Calculated properties

[r²SCAN] Ba6InAl (I4/mmm): formation energy per atom = -0.2 eV atom⁻¹
[r2SCAN+rVV10] ScReAs3 (Pnma), spin polarisation off: formation energy per atom = -0.5 eV atom⁻¹
[r2SCAN+rVV10] BaAs3 (P21/c): formation energy per atom = -0.8 eV atom⁻¹
[DFT-LDA] PdPtAgZn (I4/mmm): formation energy per atom = -0.3 eV atom⁻¹
[r²SCAN] TlScCl2F4 (C2/m): formation energy per atom = -2.6 eV atom⁻¹
[SOGGA11] Ba2CuAgGe6 (Amm2): formation energy per atom = -0.5 eV atom⁻¹
[r²SCAN] Nb2NiGe2 (C2/m): formation energy per atom = -0.5 eV atom⁻¹
[r2SCAN+rVV10] K3Y2NpS6 (C2/m): formation energy per atom = -2.1 eV atom⁻¹
[r²SCAN] GdYTi2O7 (Fd-3m), disordered solid solution: formation energy per atom = -3.6 eV atom⁻¹
[r2SCAN+rVV10] Mo0.65Hf0.35Se2 (R3m), disordered solid solution: formation energy per atom = -0.9 eV atom⁻¹
[r²SCAN] Mg2Ni5GaB2 (P4/mbm): formation energy per atom = -0.4 eV atom⁻¹
[r²SCAN] Hf2CoCu (P2_1/m): formation energy per atom = -0.2 eV atom⁻¹
[HSE] RbAsS2 (Cc): formation energy per atom = -0.7 eV atom⁻¹
[r2SCAN+U] KCeCl3 (Pnma): formation energy per atom = -2.3 eV atom⁻¹
[r²SCAN] PbGe4Se5 (C2/m): formation energy per atom = -0.2 eV atom⁻¹
[r²SCAN] Pt2CuLi (Pmmm): formation energy per atom = -0.3 eV atom⁻¹
[GGA-PBEsol] Li8LuScTi4Te13 (P3m1): formation energy per atom = -0.9 eV atom⁻¹
[HSE] U3O8 (Cmmm), relaxed from Cmmm (remark: doubtful: it includes the strain energy of another functional's geometry): formation energy per atom = -3.4 eV atom⁻¹; vs measured: U3O8 (Amm2): formation enthalpy -3571 kJ/mol (298 K)
[SCAN+rVV10] ZrTi2Pt3Si3 (P3m1): formation energy per atom = -1.2 eV atom⁻¹
[r²SCAN] Pt5SnP (P4/mmm): formation energy per atom = -0.4 eV atom⁻¹
[r²SCAN] Li2Ti2NiPdGa2 (P-4m2): formation energy per atom = -0.5 eV atom⁻¹
[r2SCAN+U] YNiNpO6 (P-31c): formation energy per atom = -2.6 eV atom⁻¹
[r²SCAN] NaMg2B6C6 (P-31m): formation energy per atom = -0.1 eV atom⁻¹
[r²SCAN] LaVSn (P4/nmm): formation energy per atom = -0.5 eV atom⁻¹
[GGA-PBEsol] CoPt6In (P4/mmm) (remark: not the ground state): formation energy per atom = -0.2 eV atom⁻¹
[r2SCAN+D3] spinel HgCr2Se4 (remark: D3 may have made this false): formation energy per atom = -0.7 eV atom⁻¹
[PET-OMat-S (machine-learned potential)] CoIn2Ni2 (I4mm): formation energy per atom = 0.0 eV atom⁻¹
[r²SCAN] MgZn2-type YbMg2: formation energy per atom = -0.1 eV atom⁻¹; vs measured: formation enthalpy -41 kJ/mol (by high-temperature drop calorimetry)
[HSE06+D3] Ag3CuTeS (P4332): formation energy per atom = -0.1 eV atom⁻¹
[HSE] RuPdZnGa (F-43m) (remark: doubtful: it includes the strain energy of another functional's geometry): formation energy per atom = -0.5 eV atom⁻¹
[DFT-LDA] YAlO3 (P21/m): formation energy per atom = -3.6 eV atom⁻¹; vs measured: YAlO3 (perovskite, Pnma): formation enthalpy -1813.4 kJ/mol (298 K)
[r2SCAN+rVV10] W4Nb3ReSn4 (Amm2): formation energy per atom = 0.0 eV atom⁻¹